Calculated properties

formula	symmetry	case	theory	remark	result	measured
disilver trioxide (Ag₂O₃)	Fdd2	+1% (100) biaxial strain	GW (G₀W₀@HSE06)	-	calculated bandgap 1.86 eV	-
palladium titanium selenide (PdTi₂Se₆)	C2/m	-	r2SCAN+rVV10	-	Pd 4d contribution to N(EF) in states per eV per Pd atom 0.13; Ti 3d contribution to N(EF) in states per eV per Ti atom 0.25; Se 4p contribution to N(EF) in states per eV per Se atom 0.26	-
ZnCrP2O7	P21/c	-	r2SCAN+U	-	shear modulus 46 GPa; Young's modulus of elasticity 118 GPa	-
SrSe3	Pca21	-	r2SCAN+rVV10	-	mean atomic volume 28.4 Å3/atom	-
Li3As	P63/mmc	(10-11) surface, ending in Li over 2 Li, from the bulk band edges	HSE06	-	surface electron affinity (EA) 2.03 eV	-
PdSi64	R-3m	-	r2SCAN	-	r2SCAN-calculated gap in the absence of spin-orbit effects 0.58 eV	-
Ta(110)/CaF₂(111) (fluorite structure)	-	-	r2SCAN+rVV10	-	interface spacing 2.31 angstrom	-
hcp Pt	P63/mmc	-	LDA	-	mean atomic volume 14.8 Å3/atom	Pt (Fm-3m): volume 15.09 Å³/atom (diffraction)
I41/amd Mo2N(001) on Pm-3m Cu3Au(100)	-	-	r2SCAN+rVV10	-	ideal work of separation (W_sep) 2.95 J/m^2; shortest film–substrate distance 1.99 angstrom; contact potential -0.722 eV	-
CdGa₄Sb₄Se	R3m	p-type carriers	HSE06 + SOC	-	Seebeck coefficient S at T = 600 K and doping concentration 1e+18 cm⁻³ 408 μV/K; Seebeck coefficient S at T = 600 K and doping concentration 1e+19 cm⁻³ 220 μV/K; Seebeck coefficient S at T = 600 K and doping concentration 1e+20 cm⁻³ 95 μV/K	-
Fe₂CrCSn	P4/mmm	-	PBEsol	doubtful	magnetocrystalline anisotropy energy (positive for an easy axis) -0.027 meV per atom; magneto-crystalline anisotropy energy (MAE) per volume (positive values favour an easy axis) -0.386 MJ/m³	-
bismuth manganese selenide (BiMnSe₃)	P2₁/m	(100) surface, t_film = 12.0 Å	PBEsol	-	DOS within ~0.2 eV of EF 0.476 states/eV per atom; spin polarization near the Fermi level -8.67 %; maximum local spin moment 3.558 μ_B	-
BaCoP2O7	P-1	at 300 K	r2SCAN+U	-	single-grain lattice thermal conductivity κl (a axis, 100 nm grain) 2.2 W m⁻¹ K⁻¹; phonon thermal conductivity in the b direction inside one 100 nm grain 0.97 W m⁻¹ K⁻¹; c-axis lattice thermal conductivity of a single 100 nm grain 1.4 W m⁻¹ K⁻¹	-
tetragonal CuPN₂(100)/trigonal Mg₄Nb₂O₉(0001)	-	-	r2SCAN+rVV10	-	shortest film–substrate distance 1.59 angstrom; interface dipole Δ 2.25 eV	-
C₈H₅N₄NaO₄	P-1	-	r2SCAN + SOC	The holes are so heavy that they may hop rather than move in bands, which the calculation assumes	intrinsic electrical conductivity in the most conductive direction divided by the relaxation time at 900 K 0.00018 ×10¹⁸ per Ω m s	-
FeCo2Ni	Cmme	-	r2SCAN	-	μ0M 1.91 T; Fermi-level spin polarization -52 %	-